Simulation summary

At the r²SCAN level, yttrium hypocarbide (Y2C) (R-3m) (under biaxial strain of +4.5% in the (0001) plane, other dimensions fixed) shows a theoretical band gap of 0.00 eV. In the lab, unstrained Y2C (R-3m) shows a band gap of 0 eV (metallic, no gap).
According to HSE, K4OI2 (I4/mmm) has a theoretical band gap of 2.53 eV.
According to GGA-PBE, K4IF3 (Pm-3m) has an energy of formation of -2.17 eV/atom.
According to GGA-PBE, GdAu3 (Fm-3m) has a density of 14.81 g/cm³, an energy above competing phases of 40 meV/atom, a cohesive energy of 3.87 eV/atom and a states at Fermi level of 0.45 per eV per atom.
According to r²SCAN+rVV10, tetrachlorostannane (SnCl4) (P-43m) has an energy of formation of -1.18 eV/atom.
According to GGA-PBEsol, Na2PdC2 (P-3m1) (remark: doubtful) has a mean electronic relative permittivity of 7.830 and a long-wavelength refractive index (mean over directions) of 2.798.
At the r²SCAN+D3 level, SbAsO3 (P21/c) shows a net moment of 0.00 μB/atom.
According to HSE, potassium metatantalate (KTaO3) (R-3) has a theoretical least direct gap of 6.36 eV. When KTaO3 (Pm-3m) is measured, the smallest direct gap is 4.15 eV (295 K, spectroscopic ellipsometry).